Formula & Space group & System & experiment & Functional & Volume [Å³ per atom] \\
\hline
Sb$_{2}$Te$_{3}$ & Pnma, #62 & non-spin-polarized & Sb2Te3 (R-3m): volume 31.24 Å³/atom (diffraction) & r2SCAN+rVV10 & 33.7 \\
C$_{6}$H$_{6}$N$_{2}$O$_{4}$S & Cc, #9 & - & volume 10.65 Å³/atom (291 K, diffraction) & HSE06+D3 & 10.1 \\